First-principles data

thortveitite-type Y₂Si₂O₇; r²SCAN; lattice thermal conductivity along a at 300 K by the Boltzmann equation in r2SCAN 10.05 W/(m K); lattice thermal conductivity along b at 300 K by the Boltzmann equation in r2SCAN 6.04 W/(m K); lattice thermal conductivity along c at 300 K by the Boltzmann equation in r2SCAN 7.96 W/(m K); free path beyond which half of the heat is carried at 300 K by the Boltzmann equation in r2SCAN 32.5 nm; mean lattice thermal conductivity with one isotope of each element at 300 K by the Boltzmann equation in r2SCAN 8.05 W/(m K); share of the heat-carrying phonons' scattering that is by four-phonon collisions at 300 K by the Boltzmann equation in r2SCAN 16.8 %; vs experiment: thermal conductivity 6.3 W/(m K) (polycrystal, 295 K, steady-state thermoreflectance), thermal conductivity 5.4 W/(m K) (295 K)
triclinic Bi₂S₆O₂₁ (P1̄); r2SCAN+rVV10; elastic constant (C45) -5.7 GPa; elastic constant (C46) -5.8 GPa; elastic constant (C56) 2.8 GPa
Ba₄InO, slab cut parallel to the (001) plane, about 9 Å thick (on the ordered crystal's own axes); mBEEF; computed band gap 0.00 eV
monoclinic BaSnGeO₅ (C2/c), p-type conduction; HSE06 + SOC; highest power factor over relaxation time (300 K) 13 ×10¹⁰ W/(m K² s); highest power factor over relaxation time (600 K) 19 ×10¹⁰ W/(m K² s); highest power factor over relaxation time (900 K) 20 ×10¹⁰ W/(m K² s)
orthorhombic YbPdZn (001) (Pnma), 3.9 Å film; r²SCAN; surface energy 1.12 J/m²
monoclinic Hf₂TeS₆ (C2/m), point defect N_{S}, site 4i at 0.17 0 0.58, in the growth that favours it most; r2SCAN+rVV10 with HSE06 band edges (remark: further charges may be stable); formation energy with Fermi level at valence band top (charge +1) 3.07 eV; formation energy with Fermi level at valence band top (charge -1) 2.52 eV
orthorhombic RbCuNpS₃ (Cmcm); r²SCAN; shear modulus 22.6 GPa; Young's modulus 56.0 GPa; Poisson ratio 0.24; density 5.33 g/cm³; hydrostatic bulk modulus 32.5 GPa; universal anisotropy index 2.1
NbPt5Pd2 (I4/mmm), neutral Pt vacancy (next to 4 Nb and 8 Pt), 32-atom cell, from the pure elements; PET-OMat-S (machine-learned potential); formation energy 1.43 eV
Nb2OsPtSn2 (I-42d); r2SCAN shifted to the HSE06 gap; refractive index at 589 nm (across c) 6.65; refractive index at 589 nm (along c) 6.57
CuAu-I ordered InGaAs2 (P-4m2), S on As's site next to Te on As's site, an ordered alloy; HSE06; net spin moment (charge +2) 0 μB
Sr2Pd6AuSb (C2/m); r²SCAN; interband ε2 (0.5 eV) 56; interband ε2 (0.75 eV) 29; interband ε2 (1 eV) 25; interband ε2 (1.25 eV) 20; interband ε2 (1.5 eV) 24; interband ε2 (2 eV) 19
tetragonal Nb₂AuSn (I4/mmm); r²SCAN; nearest neighbours (Au–Sn) 2.87 Å; nearest neighbours (Nb–Nb) 2.87 Å
a-C₄₃Si₃₆H₂₁ (density 2.476 g/cm³); r2SCAN+rVV10 (remark: a learned potential made the glass; this method failed its lab check; its conductivities tend to be low); Allen-Feldman thermal conductivity (600 K) 1.37 W/(m K)
rhombohedral In₂PbMnCl₆ (R3̄); r²SCAN; magnetic moment 0.50 μB per atom
low quartz (SiO₂), point defect C_{Si}; r²SCAN (remark: some electrons of C_Si(-2) may be the host's own; the host may rearrange around C_Si(-2)); metastable transition level above valence band (-1/-2) 6.46 eV
CaZnHf2N4 (Cmcm), In substituting for Zn, 1 in 4; TM (remark: doubtful: it includes the strain energy of another functional's geometry); substitution energy 2.46 eV